Simulation summary

With r2SCAN+U, we obtain for Na4NiTeO6 (P-1) a constant-volume heat capacity at 50 K of 28 J/(mol K), a constant-volume heat capacity at 100 K of 94 J/(mol K), a constant-volume heat capacity at 200 K of 190 J/(mol K), a constant-volume heat capacity at 298 K of 236 J/(mol K), a constant-volume heat capacity at 600 K of 281 J/(mol K) and a constant-volume heat capacity at 1000 K of 293 J/(mol K).
With r2SCAN+U, we obtain for NiAs2O4 (P42/mbc) an entropy of lattice vibrations at 50 K of 11.2 J/(mol K), an entropy of lattice vibrations at 100 K of 38.5 J/(mol K), an entropy of lattice vibrations at 200 K of 95.9 J/(mol K), an entropy of lattice vibrations at 298 K of 144.2 J/(mol K), an entropy of lattice vibrations at 600 K of 249.9 J/(mol K) and an entropy of lattice vibrations at 1000 K of 334.6 J/(mol K).
With r2SCAN meta-GGA, we obtain for Zr₄MoIr₃ (I4/mmm) an E_hull of 9 meV per atom, a cohesive energy of the solid of 6.99 eV/atom, a total DOS at the Fermi energy of 0.40 per eV per atom, a bare Sommerfeld coefficient of 7.60 mJ/(mol K²), a crystal density of 12.06 g/cm3 and a formation energy with SOC of -0.761 eV/atom.
With r2SCAN, harmonic, we obtain for LaCuSi (P6₃/mmc) an upper-to-lower edge frequency ratio of the lowest phonon band gap (r2SCAN, 1 if no gap) of 1.17, a zero-point energy (ZPE) calculated with r2SCAN of 29.7 meV per atom and a harmonic vibrational entropy at 298 K from r2SCAN of 105.3 J/(mol K).
With r2SCAN meta-GGA, we obtain for Sr2PtInO6 (P21/c) a constant-volume heat capacity at 50 K of 41 J/(mol K), a constant-volume heat capacity at 100 K of 102 J/(mol K), a constant-volume heat capacity at 200 K of 173 J/(mol K), a constant-volume heat capacity at 298 K of 206 J/(mol K), a constant-volume heat capacity at 600 K of 236 J/(mol K) and a constant-volume heat capacity at 1000 K of 245 J/(mol K).
With r2SCAN meta-GGA, we obtain for Nb₆NiC₄ (Cmcm) an E_hull of 16 meV per atom, a cohesive energy of the solid of 7.30 eV/atom, a total DOS at the Fermi energy of 0.47 per eV per atom, a bare Sommerfeld coefficient of 12.2 mJ/(mol K²) and a crystal density of 7.92 g/cm3.
With r2SCAN meta-GGA, we obtain for Co₂Al₅ (P6₃/mmc) a mean atomic volume V_at (T = 300 K) of 13.63 Å³/atom, a density ρ at T = 300 K of 4.40 g/cm3, a static bulk modulus B_0 of 138 GPa, a 0 K bulk modulus of 135 GPa, a 300 K bulk modulus of 133 GPa and an isobaric heat capacity at 300 K of 154.0 J/(mol K). In the lab, it shows a volume of 13.67 Å³/atom (diffraction) and a density of 4.329 g/cm³ (X-ray).
Calculations on La6PdAg (I4/mmm) with r2SCAN meta-GGA yield an E_hull of 43 meV per atom, a cohesive energy of the solid of 4.07 eV/atom, a total DOS at the Fermi energy of 1.24 per eV per atom, a bare Sommerfeld coefficient of 23.44 mJ/(mol K²) and a crystal density of 6.79 g/cm3.
Calculations on Sr₂Au₂Sb (Immm) with r2SCAN+rVV10 yield an E_hull of 101 meV per atom, a cohesive energy of the solid of 3.72 eV/atom, a total DOS at the Fermi energy of 0.40 per eV per atom, a bare Sommerfeld coefficient of 4.70 mJ/(mol K²), a crystal density of 8.49 g/cm3 and a formation energy with SOC of -0.852 eV/atom.
Calculations on tetragonal hafnium oxide (HfO2) (under 5 GPa pressure) with r2SCAN meta-GGA yield a lowest zone-centre optic mode frequency (negative when imaginary) of 102.4 cm-1, an α_V/3 (300 K) of 8.387 ppm/K, a linear thermal expansion coefficient perpendicular to the c axis at 300 K of 7.247 ppm/K, a c-axis coefficient of thermal expansion (CTE) at 300 K of 10.67 ppm/K, a mode-averaged Grüneisen parameter at T = 300 K of 1.982 and a molar heat capacity at constant pressure and 300 K of 56.46 J/(mol K). Experimentally, HfO2 (monoclinic, P21/c) at ambient pressure has a linear thermal expansion coefficient of 5.8 10⁻⁶/K (ceramic, mean up to the stated temperature) and a linear thermal expansion coefficient of 5.85 10⁻⁶/K (298 to 1273 K). Experimentally, HfO2 (phase not stated) at ambient pressure has a linear thermal expansion coefficient of 6.5 10⁻⁶/K and a heat capacity of 60.3 J/(mol K) (298 K).
With r2SCAN meta-GGA, we obtain for Y3NiPt2Pb3 (P-62m) an E_hull of 0.0 meV per atom, a cohesive energy of the solid of 4.94 eV/atom, a total DOS at the Fermi energy of 0.42 per eV per atom, a bare Sommerfeld coefficient of 8.82 mJ/(mol K²), a crystal density of 11.25 g/cm3 and a formation energy with SOC of -0.838 eV/atom.
With r2SCAN meta-GGA, we obtain for La3Co3Ag (P63/m) an E_hull of 125 meV per atom, a cohesive energy of the solid of 4.11 eV/atom, a total DOS at the Fermi energy of 0.85 per eV per atom, a bare Sommerfeld coefficient of 14.07 mJ/(mol K²) and a crystal density of 7.03 g/cm3.
With r2SCAN+rVV10, we obtain for BaInN (C2/m) an E_hull of 82 meV per atom, a cohesive energy of the solid of 3.85 eV/atom, a total DOS at the Fermi energy of 0.26 per eV per atom, a bare Sommerfeld coefficient of 1.83 mJ/(mol K²) and a crystal density of 5.55 g/cm3.
Calculations on CoFeS₄ (P2/m) with r2SCAN meta-GGA yield an E_hull of 18 meV per atom, a cohesive energy of the solid of 4.01 eV/atom, a total DOS at the Fermi energy of 0.19 per eV per atom, a bare Sommerfeld coefficient of 2.70 mJ/(mol K²) and a crystal density of 4.83 g/cm3.
Calculations on BeS (beryllium sulfide) (P4₂/mnm) with r2SCAN meta-GGA yield a lowest zone-centre optic mode frequency (negative when imaginary) of 71.92 cm-1, an α_V/3 (300 K) of 5.665 ppm/K, a mode-averaged Grüneisen parameter at T = 300 K of 0.751, a molar heat capacity at constant pressure and 300 K of 37.02 J/(mol K) and an absolute entropy at 298.15 K of 31.62 J/(mol K). Experimentally, BeS (F-43m) has a heat capacity of 34 J/(mol K) (298 K) and a standard entropy of 34 J/(mol K) (298 K).
With PBEsol+DMFT, we obtain for BaVO₂H (P4/mmm) a γ of 28.585 mJ/(mol K²).
With r2SCAN+rVV10, harmonic, we obtain for Ba₃Ag₄ (Immm) an upper-to-lower edge frequency ratio of the lowest phonon band gap (r2SCAN, 1 if no gap) of 1.13, a zero-point energy (ZPE) calculated with r2SCAN of 13.9 meV per atom and a harmonic vibrational entropy at 298 K from r2SCAN of 367.5 J/(mol K).
With r2SCAN+rVV10, we obtain for ZnSn₄Sb₅ (R3m) an E_hull of 129 meV per atom, a cohesive energy of the solid of 2.86 eV/atom, a total DOS at the Fermi energy of 0.26 per eV per atom, a bare Sommerfeld coefficient of 6.2 mJ/(mol K²), a crystal density of 5.47 g/cm3 and a formation energy with SOC of 0.089 eV/atom.
Calculations on TaNb5Sn2 (P-4m2) with a learned potential, harmonic, at constant volume, without any electrons' part, on a structure that the potential relaxed and DFT didn't yield a harmonic heat capacity at 298 K by a learned potential of 191.2 J/(mol K).
With a learned potential, harmonic, at constant volume, without any electrons' part, on a structure that the potential relaxed and DFT didn't, we obtain for ordered Sr₆Sn₀.₇₅Si₀.₂₅O₈ (Pm3̄m) a harmonic heat capacity at 298 K by a learned potential of 320 J/(mol K).
Calculations on Ba2RhSb (Amm2) with r2SCAN+rVV10 yield an E_hull of 146 meV per atom, a cohesive energy of the solid of 4.00 eV/atom, a total DOS at the Fermi energy of 0.26 per eV per atom, a bare Sommerfeld coefficient of 2.48 mJ/(mol K²), a crystal density of 6.20 g/cm3 and a formation energy with SOC of -0.736 eV/atom.
Calculations on Ni₃Cu (P6̄m2) with r2SCAN meta-GGA yield an E_hull of 48 meV per atom, a cohesive energy of the solid of 4.41 eV/atom, a total DOS at the Fermi energy of 0.79 per eV per atom, a bare Sommerfeld coefficient of 7.44 mJ/(mol K²) and a crystal density of 9.24 g/cm3.
With r2SCAN+U, we obtain for CaMoSiO₅ (C2/c) an entropy of lattice vibrations at 50 K of 9.6 J/(mol K), an entropy of lattice vibrations at 100 K of 34.4 J/(mol K), an entropy of lattice vibrations at 200 K of 92.0 J/(mol K), an entropy of lattice vibrations at 298 K of 142.4 J/(mol K), an entropy of lattice vibrations at 600 K of 256.0 J/(mol K) and an entropy of lattice vibrations at 1000 K of 351.2 J/(mol K).
With GGA-PBEsol, we obtain for cubic strontium fluoride (SrF2) an α_V/3 (300 K) of 17.67 ppm/K, a mode-averaged Grüneisen parameter at T = 300 K of 1.663, a molar heat capacity at constant pressure and 300 K of 69.75 J/(mol K) and an absolute entropy at 298.15 K of 81.87 J/(mol K). When SrF2 (Fm-3m) is measured, the linear thermal expansion coefficient is 18 10⁻⁶/K (fluorite, 300 K), the Grüneisen parameter is 1.62 (fluorite, thermal expansion data), the heat capacity is 69.9 J/(mol K) (295 K) and the standard entropy is 82 J/(mol K) (cubic).